Calculated properties

HfNiCuSi2 in #119 by HISS => V/N 13.6 Å³ per atom
Ta3W3Li4 in #38 by MACE-MPA-0 (machine-learned potential) (remark: doubtful: it relaxed to a cell whose proportions differ from the given one's by over 8%) => V/N 16.5 Å³ per atom
Tl3PrTm2Se6 in #12 by r2SCAN+rVV10 => V/N 28.7 Å³ per atom
Sr2Ni4Sn3Sb in #115 by r²SCAN => V/N 20.8 Å³ per atom
C14H16N2O6Zn in P-1 by r2SCAN+rVV10 => V/N 9.2 Å³ per atom [lab value: volume 9.54 Å³/atom (298 K, diffraction)]
CrWN2 in #25 by PBEsol => V/N 9.0 Å³ per atom
WOCl4 in #79 by SCAN => V/N 24.9 Å³ per atom [lab value: volume 23.94 Å³/atom (diffraction)]
Sc6InGa in #123 by r²SCAN => V/N 22.1 Å³ per atom
Ca2Zr7O16 in #8 by r²SCAN => V/N 13.2 Å³ per atom
Hf8Zr3 in R-3m by r²SCAN => V/N 22.7 Å³ per atom
BaCuTe2 in P4/nmm by r²SCAN => V/N 31.1 Å³ per atom
TlIF6 in #166 by PBEsol => V/N 18.6 Å³ per atom